First-principles data

Calculations on Nb replacing Al in D0c AlPt3 (doped with 12.5% niobium) with r2SCAN meta-GGA yield a near-Fermi-level density of states (DOS, window half-width ≈ 0.4 eV) of 0.490 states/eV per atom.

Calculations on tetragonal Ru2MnV in P4/mmm with r2SCAN meta-GGA yield a ρ × λ (worst axis) of 13.3 ×10⁻¹⁶ Ω m² and a degree of spin polarization of the current of 7 %.

With r²SCAN+rVV10, we obtain for monoclinic Tm2GeTe4 in P2 (remark: 4f moments left out) a magnetic moment of 0.0 μB per atom.

Calculations on rhombohedral Cu3Pt3Ag2 in R-3m with r2SCAN meta-GGA yield a formation energy of 0.0 eV/atom.

Calculations on Na3TmSb2 in Ia-3 with the Hubbard-I limit (on PBEsol, with multiplets scaled to measurement) yield a valency of the f-element ion within the Hubbard-I approximation of 3 and a Hubbard-I excitation energy for fⁿ → fⁿ⁺¹ + valence-band hole of 2.0 eV.

With r²SCAN+rVV10, we obtain for monoclinic CrCl2F4 in C2/m an imaginary part of the interband dielectric function at 0.5 eV of 2.0, an imaginary part of the interband dielectric function at 0.75 eV of 0.53, an imaginary part of the interband dielectric function at 1 eV of 0.22, an imaginary part of the interband dielectric function at 1.25 eV of 0.17, an imaginary part of the interband dielectric function at 1.5 eV of 0.12 and an imaginary part of the interband dielectric function at 2 eV of 0.01.

Calculations on W2Mo2Ni in P1 (-1.5% biaxial strain in the (001) plane) with DFT (PBEsol) (remark: doubtful: it relaxed to a cell whose proportions differ from the given one's by over 8%) yield a cell volume per atom of 15 Å³ per atom.

With r²SCAN+rVV10, we obtain for a-Si0.7La0.25Mg0.05O0.71N0.74 (remark: a learned potential made the glass) a density of 3.980 g/cm³, a Young's modulus E of 122.418 GPa, an average cation coordination number of 4.820, a mean bond distance of 2.052 Å and a formation energy E_f of -2.188 eV/atom.

With OFR2, we obtain for rhombohedral PdCoO3 in R3c (R3 site ordering, fraction of unlike pairs = 100%) a calculated band gap of 0.0 eV.

With r2SCAN meta-GGA, we obtain for tetragonal In4Mg2Ca in I4/mmm an absolute value of eQV_zz/h at the magnesium nucleus of 3.56 MHz, a highest zero-field quadrupole resonance frequency of the Mg nuclei of 1.07 MHz, an EFG Vzz (In) of 3.95 ×10²¹ V/m², an indium electric field gradient (EFG) asymmetry parameter of 0.23, an absolute value of eQV_zz/h at the indium nucleus of 73.7 MHz and a highest zero-field quadrupole resonance frequency of the In nuclei of 12.2 MHz.

With r²SCAN+U, we obtain for rhombohedral IrNiCu2O6 in R3 a local magnetic moment on Ni of 1.62 Bohr magnetons and a local magnetic moment on Ir of -0.54 Bohr magnetons.

Calculations on tetragonal Ir4Fe3 in I4/mmm with r2SCAN meta-GGA yield a K0 of 260 GPa.

With HLE16, we obtain for GaAsSiTe in P3m1 (remark: doubtful) a mean clamped-ion dielectric constant of 8.329 and a zero-frequency electronic refractive index (directional average) of 2.886.

Calculations on C4H2N2NiO5S in P21 with r²SCAN+rVV10 yield a TMF of 41 K, an asymptotic Curie temperature of -36 K, an energy span of the magnon dispersion of 11 meV, a highest magnon speed of 9.7 km/s and a slowest magnon speed of 1.0 km/s.

With HSE06 hybrid DFT, we obtain for tetragonal AlFeGe in P4/nmm (sheared by +4.5% between the [110] and [001] axes) a lowest optical phonon frequency at Γ (imaginary shown as negative) of 153.6 1/cm.

With r2SCAN meta-GGA, we obtain for the (310) surface plane of cubic AlBe3Co4 in Im-3m (treated as non-magnetic) a surface energy γ of 2.9 J/m².

With r2SCAN meta-GGA, we obtain for orthorhombic In2IrLa in Cmcm an electronic DOS at the Fermi energy of 0.46 per eV per atom.

Calculations on trigonal PtHfSe3Te in P3m1 (-0.75% (0001) biaxial strain) with rVV10 yield a lowest optical phonon frequency at Γ (imaginary shown as negative) of 22.49 1/cm.

Calculations on a-Te41S31Sb28 with r²SCAN with HSE06's shift (remark: a learned potential made the glass; this method failed a lab check: Tauc gap, between like materials) yield a calculated Tauc band gap of 0.866 eV.

With r²SCAN with HSE06 band edges, we obtain for H at an interstitial site in monoclinic Sc5YN6 in C2/m (under the most favorable growth conditions for the defect) a formation energy at the VBM for charge state +1 of 0.46 eV and a formation energy at the VBM for charge state 0 of 1.41 eV.

With r²SCAN+U, we obtain for Ca2AlVO5 in Cm a formation energy of -3.2 eV/atom.

With HSE06 hybrid DFT, we obtain for monoclinic NpSc2Ag2S6 in C2/m a calculated minimum direct band gap of 2.27 eV.

Calculations on rhombohedral In3Ag3Mg in R-3 with r²SCAN+SOC (remark: doubtful: it includes the strain energy of another functional's geometry) yield a formation energy of -0.1 eV/atom.

With r²SCAN with HSE06 band edges, we obtain for Mg replacing Li in orthorhombic Li4CaB2O6 in Pnnm (4g (0.17, 0.45, 0), in the defect's most favourable growth limit) (remark: further charges may be stable) a formation energy at the VBM for charge state +1 of -3.65 eV.